Computed values

Compound	Symmetry	System	measured	Theory	Remark	Result
MgCd4Te5	I-4m2	-	-	r2SCAN and r2SCAN+rVV10	-	static dielectric constant 9.7
TiSn₃S₂Se₆	-	tellurium-for-sulfur substitution (next to 2 Sn and 1 Ti) in a sheet, 25% Te	-	HSEsol	-	computed widest gap near the Fermi level 0.616 eV; computed gap between filled and empty levels 0.616 eV
CaZn₂	No. 194	dilute Pd dopant	-	r2SCAN meta-GGA	it replaces Zn	heat of solution at saturation -0.03 eV; change of volume -1.9 Å³ per solute atom
SrPt₂ZnGe	-	thin film exposing the (100) face, about 9 Å thick (on the ordered crystal's own axes), with Pd for the outermost Pt	-	DFT (PBEsol)	-	work function 3.75 eV
Fe2(SeO4)3	P21/c	-	-	r2SCAN+U	-	electron density of states mass 7.7 m_e; effective density of conduction states at 300 K 5.3e+20 per cm³; distance to the next conduction band of its spin 0.00 eV; distance to the conduction bottom of the other spin 0.15 eV; hole mass 12 m_e; hole density of states mass 8.0 m_e
ZrAuZn	No. 71	-	-	r2SCAN meta-GGA	-	electrons per atom (filled shells, Zr 4d) 3.4; band centre from the Fermi level (filled shells, Zr 4d) -2.25 eV; electrons per atom (filled shells, Au 5d) 9.6; band centre from the Fermi level (filled shells, Au 5d) -5.31 eV; electrons per atom (filled shells, Zn 3d) 9.9; band centre from the Fermi level (filled shells, Zn 3d) -7.61 eV
TiMoS₄	No. 160	-2.4% uniaxial strain along [1-100]	-	rVV10	-	lowest optical phonon at the zone centre (negative if imaginary) 28.95 cm⁻¹
Hf4RhPd	Cmmm	-	-	r2SCAN meta-GGA	-	electrons per atom (filled shells, Hf 5d) 3.0; band centre from the Fermi level (filled shells, Hf 5d) -1.90 eV; electrons per atom (filled shells, Rh 4d) 8.3; band centre from the Fermi level (filled shells, Rh 4d) -2.99 eV; electrons per atom (filled shells, Pd 4d) 9.2; band centre from the Fermi level (filled shells, Pd 4d) -4.00 eV
CaPtO3	Cmcm	-	a = 3.126, b = 9.92, c = 7.351 Å (on the paper's own axes)	B3LYP	-	lattice constant a 3.158 Å; lattice constant b 10.067 Å; lattice constant c 7.392 Å
GdCuO₂	No. 194	-	-	r2SCAN meta-GGA	-	bulk modulus 123 GPa
Tl₃YS₃	No. 11	-	-	r2SCAN+rVV10	-	energy above hull 0.0 meV/atom; cohesive energy 4.13 eV/atom; density 6.67 g/cm³; formation energy with spin-orbit coupling -1.124 eV/atom
Ca₂ZnBiSb	No. 36	-	-	r2SCAN+rVV10	-	elastic constant (C44) 16.8 GPa; elastic constant (C55) 32.9 GPa; elastic constant (C66) 39.3 GPa
Fe₃As(10-10) surface	No. 194	8.7 Å film	-	HSE03	doubtful: it includes the strain energy of another functional's geometry	surface energy 0.62 J/m2
Y4AgGa3	P4/mmm	-	-	r2SCAN meta-GGA	-	states at the Fermi level per eV per atom of its element (Y 4d) 0.77; states at the Fermi level per eV per atom of its element (Ag 4d) 0.065; states at the Fermi level per eV per atom of its element (Ga 4s) 0.021; states at the Fermi level per eV per atom of its element (Ga 4p) 0.18
C₉H₆Cl₂N₂S	No. 14	-	-	r2SCAN+rVV10	-	volume 12.0 Å³/atom
Mn₂Ni₄PtPd	No. 47	+2.25% biaxial strain in the (001) plane, other dimensions held	-	DFT (PBEsol)	-	density of states within about 0.2 eV of the Fermi level 0.982 states/eV per atom; spin polarisation near the Fermi level 5.42 %; largest spin moment on one atom 3.455 μB; energy relative to the unstrained cell 15.43 meV/atom; mean in-plane stress, positive in tension 8.849 GPa